| Crystal | Space group | Case | Theory | Result | measured |
|---|---|---|---|---|---|
| Al$_2$NP | R$\bar{3}$m | - | GGA-PBEsol | lowest optical phonon at the zone centre (negative if imaginary) 223.9 cm⁻¹; mean linear thermal expansion coefficient at 300 K 15.64 10⁻⁶/K; thermal expansion coefficient across the c axis at 300 K 19.31 10⁻⁶/K; thermal expansion coefficient along the c axis at 300 K 8.309 10⁻⁶/K; mean Grüneisen parameter at 300 K 2.362; heat capacity at constant pressure at 300 K 86.64 J/(mol K) | - |
| AlSb | F-43m | - | GGA-PBE | mean linear thermal expansion coefficient at 300 K 5.250 10⁻⁶/K; mean Grüneisen parameter at 300 K 0.616; heat capacity at constant pressure at 300 K 45.92 J/(mol K); entropy at 298.15 K 66.74 J/(mol K) | linear thermal expansion coefficient 4.2 10⁻⁶/K (300 K), Grüneisen parameter 0.6 (high-temperature value, thermal expansion), heat capacity 48.4 J/(mol K) (273 K), standard entropy 15.36 cal/(mol K) (298 K) |
| ZnNaAs | P4/nmm | - | PET-OMAD-S (machine-learned potential) | lowest optical phonon at the zone centre (negative if imaginary) 74.39 cm⁻¹; mean linear thermal expansion coefficient at 300 K 27.79 10⁻⁶/K; thermal expansion coefficient across the c axis at 300 K 31.88 10⁻⁶/K; thermal expansion coefficient along the c axis at 300 K 19.61 10⁻⁶/K; mean Grüneisen parameter at 300 K 1.650; heat capacity at constant pressure at 300 K 74.88 J/(mol K) | - |
| Al$_3$Ag | Pm$\bar{3}$m | - | GGA-PBEsol | lowest optical phonon at the zone centre (negative if imaginary) 97.31 cm⁻¹; mean linear thermal expansion coefficient at 300 K 22.30 10⁻⁶/K; mean Grüneisen parameter at 300 K 2.562; heat capacity at constant pressure at 300 K 99.24 J/(mol K); entropy at 298.15 K 139.16 J/(mol K) | - |
| ordered In$_{0.5}$Al$_{0.5}$N | R3m | - | PET-OMAD-S (machine-learned potential) | entropy at 298.15 K 33.50 J/(mol K) | - |
| Al$_2$IrLi$_3$ | P$\bar{3}$m1 | - | PBEsol, harmonic, at constant volume | harmonic heat capacity at 298 K by PBEsol 127.2 J/(mol K) | - |
| SnMoTi$_2$ | Cmcm | - | PBEsol, quasi-harmonic to first order, at constant pressure | heat capacity at constant pressure at 300 K by PBEsol 94.8 J/(mol K) | - |
| zinc blende ZnSe | - | - | PET-OMAD-S (machine-learned potential) | mean linear thermal expansion coefficient at 300 K 6.905 10⁻⁶/K; mean Grüneisen parameter at 300 K 0.738; heat capacity at constant pressure at 300 K 47.54 J/(mol K); entropy at 298.15 K 72.44 J/(mol K) | linear thermal expansion coefficient 7.2 10⁻⁶/K (300 K), Grüneisen parameter 0.75 (high-temperature value, thermal expansion), heat capacity 49 J/(mol K) (polycrystal, CVD), standard entropy 16.8 cal/(mol K) (298 K) |
| AlInAsSb | P3m1 | - | GGA-PBEsol | lowest optical phonon at the zone centre (negative if imaginary) 40.29 cm⁻¹; mean linear thermal expansion coefficient at 300 K 4.236 10⁻⁶/K; thermal expansion coefficient across the c axis at 300 K 4.236 10⁻⁶/K; thermal expansion coefficient along the c axis at 300 K 4.237 10⁻⁶/K; mean Grüneisen parameter at 300 K 0.513; heat capacity at constant pressure at 300 K 93.20 J/(mol K) | - |
| BiPb$_3$AgTe$_5$ | R3m | temperature: 600 | PET-OMAD, anharmonic (SCPH), on a structure that the potential relaxed and DFT didn't | vibrational free energy at 600 K by SCPH in a learned potential -286.2 meV per atom; vibrational entropy at 600 K by SCPH in a learned potential 708 J/(mol K); temperature from which it is stable by SCPH in a learned potential 0.0 K | - |
| half-Heusler GaLiSi | - | - | GGA-PBEsol | lowest optical phonon at the zone centre (negative if imaginary) 277.8 cm⁻¹; mean linear thermal expansion coefficient at 300 K 13.93 10⁻⁶/K; mean Grüneisen parameter at 300 K 1.220; heat capacity at constant pressure at 300 K 66.18 J/(mol K); entropy at 298.15 K 74.01 J/(mol K) | - |
| RuAl | R-3m | - | GGA-PBEsol | mean linear thermal expansion coefficient at 300 K 7.888 10⁻⁶/K; mean Grüneisen parameter at 300 K 1.828; heat capacity at constant pressure at 300 K 45.88 J/(mol K); entropy at 298.15 K 51.42 J/(mol K) | - |
| rock salt hafnium nitride (HfN) | Fm$\bar{3}$m | at 12 GPa | GGA-PBEsol | mean linear thermal expansion coefficient at 300 K 4.889 10⁻⁶/K; mean Grüneisen parameter at 300 K 1.723; heat capacity at constant pressure at 300 K 38.80 J/(mol K); entropy at 298.15 K 41.58 J/(mol K) | HfN (Fm-3m) at ambient pressure: heat capacity 40.4 J/(mol K), standard entropy 45 J/(mol K) (298 K); HfN (cubic B1, Fm-3m) at ambient pressure: linear thermal expansion coefficient 6.9 10⁻⁶/K (273 to 1273 K) |
| NbZrBaKO$_6$ | F$\bar{4}$3m | - | a learned potential, harmonic, on a structure that the potential relaxed and DFT didn't | ratio of the lowest phonon gap's upper edge to its lower (1 if there is no gap) by a learned potential 1.03; zero-point energy by a learned potential 56.8 meV per atom; vibrational entropy at 298 K by a learned potential 225 J/(mol K) | - |
| AcTe | Fm-3m | - | PBEsol, harmonic | ratio of the lowest phonon gap's upper edge to its lower (1 if there is no gap) by PBEsol 1.49; zero-point energy by PBEsol 16.6 meV per atom; vibrational entropy at 298 K by PBEsol 98.4 J/(mol K) | - |
| K$_4$HCl$_2$ | R$\bar{3}$m | - | PET-MAD, harmonic (on a structure that the potential relaxed and DFT didn't) | ratio of the lowest phonon gap's upper edge to its lower (1 if there is no gap) by a learned potential 2.04; zero-point energy by a learned potential 30.5 meV per atom; vibrational entropy at 298 K by a learned potential 270.2 J/(mol K); harmonic heat capacity at 298 K by a learned potential 161.7 J/(mol K) | - |
| SnCdYb | P$\bar{6}$2m | - | PBEsol, quasi-harmonic to first order, at constant pressure, with the electrons' part, if any | heat capacity at constant pressure at 300 K by PBEsol 76.8 J/(mol K) | - |
| NbRuSb | F-43m | - | r2SCAN+rVV10, harmonic | vibrational entropy at 298 K by r2SCAN 90.6 J/(mol K); lowest phonon among the waves that double the cell (negative if imaginary) by r2SCAN 109 cm⁻¹; highest phonon at Γ without the LO shift by r2SCAN 233 cm⁻¹; mean phonon frequency by r2SCAN 185 cm⁻¹; zero-point energy by r2SCAN 34.3 meV per atom; ratio of the lowest phonon gap's upper edge to its lower (1 if there is no gap) by r2SCAN 1 | - |
| 3R-calcium digermanide (CaGe2) | - | - | PET-OMAD-S (machine-learned potential) | lowest optical phonon at the zone centre (negative if imaginary) 145.4 cm⁻¹; mean linear thermal expansion coefficient at 300 K 12.94 10⁻⁶/K; thermal expansion coefficient across the c axis at 300 K 10.20 10⁻⁶/K; thermal expansion coefficient along the c axis at 300 K 18.42 10⁻⁶/K; mean Grüneisen parameter at 300 K 1.207; heat capacity at constant pressure at 300 K 71.97 J/(mol K) | - |
| 4H-zinc sulfide (ZnS) | - | started as P63mc | GGA-PBEsol | lowest optical phonon at the zone centre (negative if imaginary) 56.82 cm⁻¹; mean linear thermal expansion coefficient at 300 K 6.468 10⁻⁶/K; thermal expansion coefficient across the c axis at 300 K 6.649 10⁻⁶/K; thermal expansion coefficient along the c axis at 300 K 6.106 10⁻⁶/K; mean Grüneisen parameter at 300 K 0.788; heat capacity at constant pressure at 300 K 45.18 J/(mol K) | ZnS (F-43m): linear thermal expansion coefficient 6.71 10⁻⁶/K (300 K, handbook value), heat capacity 46 J/(mol K) (298.15 K, evaluated table of thermochemical data); ZnS (hexagonal, P63mc): linear thermal expansion coefficient 6.5 10⁻⁶/K (in the basal plane), linear thermal expansion coefficient 4.6 10⁻⁶/K (along c); ZnS (phase not stated): Grüneisen parameter 0.63 (298 K) |
| rock salt cesium fluoride (CsF) | Fm$\bar{3}$m | at 2 GPa | GGA-PBE | heat capacity at constant pressure at 300 K 50.24 J/(mol K); entropy at 298.15 K 90.58 J/(mol K) | CsF (Fm-3m) at ambient pressure: heat capacity 51.1 J/(mol K) (298.15 K, evaluated compilation), standard entropy 92.8 J/(mol K) (298.15 K, evaluated compilation) |
| Sr$_2$Fe$_2$F$_{10}$·H$_2$O | Cmce | - | harmonic phonons (r2SCAN+U, with PBEsol+U's Born charges) | mean phonon frequency by r2SCAN+U 436 cm⁻¹; top of the phonon spectrum by r2SCAN+U 3377 cm⁻¹; zero-point energy by r2SCAN+U 81.0 meV per atom; harmonic heat capacity at 298 K by r2SCAN+U 332 J/(mol K) | - |
| hexagonal Laves phase Be$_2$Fe | - | double counting: fixed, kelvin: 1200 | PBEsol+DMFT at 1200 K with a fixed double counting, paramagnetic | paramagnet's gap by DMFT 0.0 eV; mass enhancement by DMFT 1.9; electronic heat capacity coefficient γ by DMFT, per formula unit 19.0 mJ/(mol K²); paramagnet's largest lasting local moment along one axis by DMFT 1.2 μB; largest instantaneous local moment along one axis by DMFT 1.93 μB | Be2Fe (P63/mmc): band gap 0 eV (a metal, no gap), Sommerfeld coefficient 4.32 mJ/(mol K²) |
| barium copper sulfur fluoride (BaCuSF) | P4/nmm | - | PET-OMAD-S (machine-learned potential) | lowest optical phonon at the zone centre (negative if imaginary) 54.88 cm⁻¹; mean linear thermal expansion coefficient at 300 K 19.02 10⁻⁶/K; mean Grüneisen parameter at 300 K 1.718; heat capacity at constant pressure at 300 K 96.80 J/(mol K); entropy at 298.15 K 143.76 J/(mol K) | - |